DFT results

barium hexafluoroantimonate (P1̄) by r²SCAN+rVV10 => net magnetic moment 0.0 μB per atom
full-Heusler CrCo₂Al by PET-OMat-S (machine-learned potential) => lowest optical phonon at the zone centre (negative if imaginary) 222.8 cm⁻¹
ScPS4 (P-1), -2.25% biaxial strain in the (001) plane by r²SCAN+D3(BJ) => hole mass (harmonic mean over directions) 1.182 m_e, energy relative to the unstrained cell 6.459 meV/atom, mean in-plane stress, positive in tension -2.108 GPa
AlN(101̄0) with a TmN(100) overlayer by r²SCAN+rVV10 => work of separation 1.64 J/m², shortest distance across 2.01 Å, interface dipole -1.43 eV
Ho₇Rh₃ (P6₃mc) by DFT (r2SCAN) => states at the Fermi level per eV per atom of its element (Ho 5d) 0.63, states at the Fermi level per eV per atom of its element (Rh 4d) 0.15
Nb3Cr (Immm) by DFT (r2SCAN) => lowest optical phonon at the zone centre (negative if imaginary) 163.1 cm⁻¹
MgFeF₄(110) slab (Cmmm), F termination above Fe, from the bulk band edges by r²SCAN+U => surface ionization energy 6.7 eV
C₅H₅NO₃ (P1̄) by r²SCAN+D3(BJ) => volume 9 Å³ per atom [lab value: volume = 10.03 Å³/atom (293 K, diffraction)]
γ-cobalt metavanadate by r²SCAN+U => electron density of states mass 4.2 m_e, effective density of conduction states at 300 K 2.2e+20 per cm³, distance to the next conduction band of its spin 0.01 eV, distance to the conduction bottom of the other spin 0.08 eV, hole mass 5.4 m_e, hole density of states mass 4.4 m_e
Zn₃MnTe₄ (P4̄3m), at 600 K by r²SCAN+rVV10 => median free path (heat carriers) 100 nm, median speed (heat carriers) 2.0 km/s, median lifetime (heat carriers) 58 ps
Ag₂Ta₄O₁₁ (R3̄c), N atom occupying an O lattice site (NO), site 36f at 0.03 0.28 0.53, in equilibrium with the phases into which the crystal would decompose by r²SCAN with HSE06 band edges => formation energy with Fermi level at valence band top (charge +3) 2.38 eV, formation energy with Fermi level at valence band top (charge +2) 2.65 eV, formation energy with Fermi level at valence band top (charge +1) 3.43 eV, formation energy with Fermi level at valence band top (charge 0) 4.77 eV, formation energy with Fermi level at valence band top (charge -1) 6.24 eV
Mg₆SiCTe₂ (Fm3̄m) by DFT (r2SCAN) => hole mass (harmonic mean over directions) 0.286 m_e, highest zone-centre vibration of the computed cell 565.9 cm⁻¹